Computed values

## Zr3Ni2PtAl3 (P-62m, No. 189)
r2SCAN results
remark: metallic, and in good metals electrons carry most of the heat
B/G: 2.76
longitudinal sound velocity v_L: 5.49 km/s
transverse wave speed c_T: 2.71 km/s
Debye velocity: 3.05 km/s
Debye temperature: 356 K
minimum lattice contribution to the thermal conductivity: 0.94 W/m-K

## magnesium sulfide (R3m, No. 160)
r2SCAN results
shortest Mg–S distance: 2.45 Å

## α-strontium phosphate
r2SCAN results
incompressibility: 96 GPa
experiment: bulk modulus = 89.5 GPa (powder, room-temperature synchrotron XRD in multianvil press to 20 GPa)

## PdBe4Al (F-43m)
r2SCAN results
mean Bader basin volume V_Bader of Pd: 23.6 Å3
mean Bader basin volume V_Bader of Be: 3.1 Å3
mean Bader basin volume V_Bader of Al: 7.6 Å3

## C5H5BrCuN3O2 (P21/c)
r2SCAN+rVV10 results
computed energy band gap: 0.69 eV

## AgBi2Te4 (C2/m, No. 12)
r2SCAN results
computed energy band gap: 0.00 eV

## BaIn2 (P6/mmm, No. 191)
r2SCAN results
mean atomic volume: 36.3 Å³/atom

## Ba2VO4 (P21/c), neutral Ba vacancy, site 4e at 0.32 0.66 0.58, Ba-rich
r2SCAN+U results
total magnetic moment change ΔM: -2 Bohr magnetons

## K2UNp2S6 (C2/m, No. 12)
r2SCAN+rVV10 results
effective mass of electrons: 2.80 mₑ

## La2SiO4(CN2) (P-1)
r2SCAN results
static dielectric constant κ: 13.6

## Sr3Al3NbSi2O14 (P321), holes
HSE06 + spin-orbit coupling results
maximum power factor per unit relaxation time (PF/τ) at 300 K: 16 ×10¹⁰ W/(m K² s)
maximum power factor per unit relaxation time (PF/τ) at 600 K: 15 ×10¹⁰ W/(m K² s)
maximum power factor per unit relaxation time (PF/τ) at 900 K: 15 ×10¹⁰ W/(m K² s)

## Ti2NiAu(110) (P4mm, No. 99), film thickness 11.1 Å
BEEF-vdW results
computed energy band gap: 0.00 eV

## Ba2ZrTaS6 (P2_1/c, No. 14)
HSE06 + spin-orbit coupling results
lowest principal conductivity over scattering time at 300 K without doping: 210 ×10¹⁸ per Ω m s
lowest principal conductivity over scattering time at 600 K without doping: 210 ×10¹⁸ per Ω m s
lowest principal conductivity over scattering time at 900 K without doping: 210 ×10¹⁸ per Ω m s

## monoclinic Li2MnO3
r2SCAN+U results
Mn 3d PDOS per atom integrated over occupied states: 4.8
Mn 3d-band center vs. VBM (occupied states): -3.52 eV
O 2p PDOS per atom integrated over occupied states: 5.1
O 2p-band center vs. VBM (occupied states): -2.31 eV

## Ba5BiSbO2 (P4/mmm, No. 123)
r2SCAN+rVV10 results
incompressibility: 41 GPa

## CuPtAsS2 (Cmc2_1, No. 36), conduction-band electrons
r2SCAN + spin-orbit coupling results
remark: The undoped crystal's own electrons and holes change the coefficient by 10 μV/K or more up to 10²⁰ per cm³ at 300 K, up to 10²⁰ at 600 K and up to 10²¹ at 900 K, and the second set's often at heavier doping and lower temperature too. Those values hang on the overlap, and on giving electrons and holes the same relaxation time. r2SCAN can close a real gap. HSE06 gives these bands a gap of 0.43 eV
thermopower S with 1e+18 carriers/cm³ at 600 K: -42 μV K⁻¹
thermopower S with 1e+19 carriers/cm³ at 600 K: -47 μV K⁻¹
thermopower S with 1e+20 carriers/cm³ at 600 K: -90 μV K⁻¹
thermopower S with 1e+21 carriers/cm³ at 600 K: -103 μV K⁻¹

## ZnCo2F6 (P-31m, No. 162)
r2SCAN+U results
effective mass of electrons: 0.67 mₑ

## La6RhP2S3 (C2/m)
r2SCAN+rVV10 results
volume-normalised absorption cross-section of a small spherical particle in water over 400–700 nm: 12 μm²/μm³
volume-normalised absorption cross-section of a small spherical particle in water over 700–1350 nm: 15 μm²/μm³

## rubidium oxide (P-3m1, No. 164)
PBEsol results
density: 3.119 g cm⁻³
nearest-neighbor distance averaged over all atoms: 2.729 Å
cell parameter a: 4.155 Å
smallest separation between any rubidium atom and another atom: 2.729 Å
experiment: Rb2O (Fm-3m): density = 4 g/cm³

## SrCa2VF8 (P2/m)
r2SCAN+U results
modulus of the calcium nuclear quadrupole coupling e²Qq/h: 1.82 MHz
highest-frequency Ca NQR line: 0.376 MHz
electric field gradient (EFG) V_zz at vanadium nuclei: -1.64 ×10²¹ V/m²
vanadium electric field gradient (EFG) asymmetry parameter: 0.26
modulus of the vanadium nuclear quadrupole coupling e²Qq/h: 2.06 MHz
highest-frequency V NQR line: 0.438 MHz

## Ir3Ge7 (Im-3m, No. 229)
r2SCAN results
formation energy: -0.23 eV/atom

## Zr2TeS3 (C2/m, No. 12), conduction-band electrons
HSE06 + spin-orbit coupling results
thermopower S with 1e+18 carriers/cm³ at 600 K: 129 μV K⁻¹
thermopower S with 1e+19 carriers/cm³ at 600 K: -334 μV K⁻¹
thermopower S with 1e+20 carriers/cm³ at 600 K: -292 μV K⁻¹
thermopower S with 1e+21 carriers/cm³ at 600 K: -126 μV K⁻¹

## Y3Pt (Pnma)
r2SCAN results
net spin moment: 0.14 μB/atom

## LuSi–CdSe(0001) interface
r2SCAN results
interface energy per unit area: -1.08 J/m2